DFT results

Task: estimate the r²SCAN result for SrPrCrO$_{4}$ (I4mm).
Answer: atomic volume 13.1 Å³/atom

Task: estimate the HSE06@PBE result for Al3SbAs2 (I-4m2).
Answer: computed bandgap energy 1.82 eV

Q: What does GW (G0W0 from PBE) give for PtS (P42/mmc)?
A: The computed smallest direct gap is 1.240 eV.
Measurements on it find a band gap of 0.64 eV (tetragonal, B17, polycrystal, thermal gap, p-type).

Task: estimate the r²SCAN result for UCoBi$_{2}$ (P4/nmm).
Answer: heat of formation -0.16 eV atom⁻¹

Task: estimate the r2SCAN, of the electrons alone, at long wavelengths result for NaLiNb$_{2}$O$_{6}$ (R3).
Answer: refractive index 2.184 and birefringence magnitude 0.076

Q: What does r²SCAN give for Cu$_{2}$UO$_{2}$(PO$_{4}$)$_{2}$ (C2/m)?
A: The D$_{calc}$ is 4.98 g/cm3, the formation energy ΔE$_{cp}$ relative to the most competing phases is -45 meV atom⁻¹ and the cohesive energy E$_{c}$ is 5.46 eV atom⁻¹.

Task: estimate the GGA-PBEsol result for MgCuBi (F$\bar{4}$3m) (on the lattice of MgCuSn).
Answer: min. optical phonon freq. at Γ (imag. as negative) 168.5 cm^-1

Task: estimate the r2SCAN+U result for CuCrVO$_{5}$ (C2/c).
Answer: net magnetic moment μ 0.00 μB per atom

Task: estimate the r2SCAN+rVV10 result for PbO (Pmn2$_{1}$).
Answer: atomic volume 18.8 Å³/atom
When PbO (P4/nmm) is measured, the volume is 19.68 Å³/atom (77 K, diffraction).

Q: What does GGA-PBEsol give for ordered Zn$_{0.75}$Cd$_{0.25}$Se (Cm)?
A: The Voigt–Reuss–Hill shear modulus is 23.22 GPa, the E$_{VRH}$ is 61.81 GPa, the frequency of the highest optical mode at Γ in the computed cell is 216.5 cm^-1, the mixing energy relative to CdSe and ZnSe in the P63mc structure is 15.72 meV atom⁻¹, the Poisson's ratio (Hill) is 0.331 and the polycrystalline longitudinal sound velocity is 4.107 km/s.

Q: What does GGA-PBE give for NdPtGe (Pnma)?
A: The heat of formation is -1.05 eV atom⁻¹.

Q: What does LDA give for Ru (at 3 GPa)?
A: The mean density of states in a window of roughly ±0.2 eV centred on E$_{F}$ is 0.733 states/eV per atom and the mean Fermi speed is 7.305 10⁵ m/s.

Q: What does r²SCAN give for WRuB (Pmma)?
A: The atomic volume is 11.6 Å³/atom.

Task: estimate the GGA-PBEsol result for ZrGeC2 (P3m1).
Answer: atomic volume 14.1 Å³/atom

Task: estimate the GGA-PBEsol result for Ca2Au (I4/mmm).
Answer: net magnetic moment μ 0.00 μB per atom

Q: What does r²SCAN give for CsCuSnS3 (P2221)?
A: The computed bandgap energy is 1.02 eV.

Task: estimate the r2SCAN+rVV10 result for IrSeI (F$\bar{4}$3m).
Answer: D$_{calc}$ 8.26 g/cm3, formation energy ΔE$_{cp}$ relative to the most competing phases 46 meV atom⁻¹ and cohesive energy E$_{c}$ 4.17 eV atom⁻¹

Q: What does r²SCAN give for KBiF6 (R-3)?
A: The D$_{calc}$ is 4.85 g/cm3 and the cohesive energy E$_{c}$ is 3.44 eV atom⁻¹.

Task: estimate the r²SCAN result for Zr$_{2}$Nb$_{4}$Al$_{4}$C$_{9}$ (R$\bar{3}$m) (no spin).
Answer: heat of formation -0.54 eV atom⁻¹

Task: estimate the DD-r2SCANH with spin-orbit coupling result for BaSiF$_{6}$ (R$\bar{3}$).
Answer: computed bandgap energy 14.20 eV

Q: What does WC give for rhombohedral BiFeO$_{3}$ (R3c) (at 10 GPa)?
A: The max. atomic spin moment m$_{s}$ is 3.439 μB.
Measurements on BiFeO3 (rhombohedrally distorted perovskite, R3c) at ambient pressure find an ordered moment of 4.11 μB (single crystal, for Fe).

Task: estimate the r2SCAN+rVV10 result for La$_{3}$CdCl$_{3}$ (Pm$\bar{3}$m).
Answer: D$_{calc}$ 4.75 g/cm3, cohesive energy E$_{c}$ 4.25 eV atom⁻¹ and electronic density of states at the Fermi level N(E$_{F}$) 0.20 per eV per atom

Task: estimate the PBE+U result for LiNiVO4 (Imma) (element: Li).
Answer: average Li binding energy 4.87 eV atom⁻¹ and average voltage for full Li extraction 4.87 V

Task: estimate the r²SCAN result for Mg$_{2}$ZnN$_{2}$ (I4/mmm).
Answer: D$_{calc}$ 3.97 g/cm3, formation energy ΔE$_{cp}$ relative to the most competing phases 14 meV atom⁻¹ and cohesive energy E$_{c}$ 3.50 eV atom⁻¹